Calculated properties

compound  space group  case  method  remark  result  experiment
Ti₅TaN₆  P6₃/mmc  -  r²SCAN  -  compression modulus 306 GPa  -
La₂CuAl₇  P4mm  -  r²SCAN  -  principal EFG component V_zz at the Cu site 0.39 ×10²¹ V/m²; asymmetry parameter η of the Cu EFG tensor 0.00; magnitude of the Cu quadrupole coupling constant 2.10 MHz; highest nuclear quadrupole resonance frequency of copper 1.05 MHz  -
Ba₆Si₂Bi  Immm  -  r²SCAN  -  Ba 5d projected DOS at the Fermi level (states/eV per Ba atom) 0.27; Si 3p projected DOS at the Fermi level (states/eV per Si atom) 0.071; Bi 6s projected DOS at the Fermi level (states/eV per Bi atom) 0.003; Bi 6p projected DOS at the Fermi level (states/eV per Bi atom) 0.027  -
Ti₂Rh  I4/mmm  -2% uniaxial strain along [001]  r²SCAN  -  avg. transverse strain ε_T 0.579 %  -
Rh₇Ir₂  P3̄1m  Mössbauer signal from 193Ir nuclei  r²SCAN  -  chemical isomer shift of Ir relative to iridium metal 0.62 mm/s  -
ordered In₀.₅Ga₀.₅P  P3m1  -  PBEsol  -  conduction-band effective mass 0.09 m_e  In0.5Ga0.5P (alloy, F-43m): electron mass 0.092 m_e (film, optically detected cyclotron resonance)
Ba₅Al₂Ge₇  C2/m  -  r²SCAN  -  4p orbital population per Ge atom (occupied states) 3.3; normalized first moment of the occupied Ge 4p projected density of states about E_F -2.57 eV  -
ZrSiO₄  I4₁/amd  N dopant on an O site neighboring a N dopant on an O site  PBE0  the host may rearrange around N_O–N_O(+3)  binding energy for N_{O}⁺¹ + N_{O}⁺² -> (N_{O}-N_{O})⁺³ (isolated defects minus complex) 3.64 eV  -